{"formula": "wurtz-stannite AgCd2GaS4", "xc": "r2SCAN+rVV10", "cell length a [Å]": 8.133, "unit cell dimension b [Å]": 6.889, "lattice constant c [Å]": 6.606, "observed": "a = 8.139, b = 6.939, c = 6.601 Å (293 K, diffraction, on the paper's own axes)"}
{"formula": "Pt3In on a CdTe(110) substrate", "xc": "r²SCAN", "interface energy per unit area [J/m2]": 0.75}
{"formula": "LiO2Pr", "sg": "P2_1/c, monoclinic", "case": "neodymium on the praseodymium site, defect formation energy minimized over growth conditions", "xc": "r2SCAN with HSE06 band edges", "ΔEf(q = 0) with the Fermi energy at the VBM [eV]": 0.04, "ΔEf(q = -2) with the Fermi energy at the VBM [eV]": 10.64}
{"formula": "perovskite MnO3Ti", "xc": "r2SCAN+U", "E above hull [meV per atom]": 51, "crystal density [g/cc]": 4.84, "observed": "MnO3Ti (pyrophanite, R-3): density = 4.54 g/cm³"}
{"formula": "AgCsF6Tc", "sg": "P-31c, trigonal", "xc": "r²SCAN", "computed VBM–CBM gap [eV]": 2.77}
{"formula": "BaCuO7Te2", "sg": "Ama2, orthorhombic", "xc": "r2SCAN and HSE06", "electronic dielectric constant": 4.00, "ε0 − ε∞": 9.59, "index of refraction (n)": 2.00, "birefringence Δn": 0.244, "R (below Eg)": 0.111, "electronic polarisability [Å³ per formula unit]": 18.5}
{"formula": "C4I2K2N4Pt", "sg": "P2_1/c, monoclinic", "xc": "r²SCAN", "mh* along c [mₑ]": 0.82, "hole mass along the b-axis [mₑ]": 3.1}
{"formula": "CoPt8", "sg": "I4/mmm, tetragonal", "xc": "vdW-DF2", "computed VBM–CBM gap [eV]": 0.00}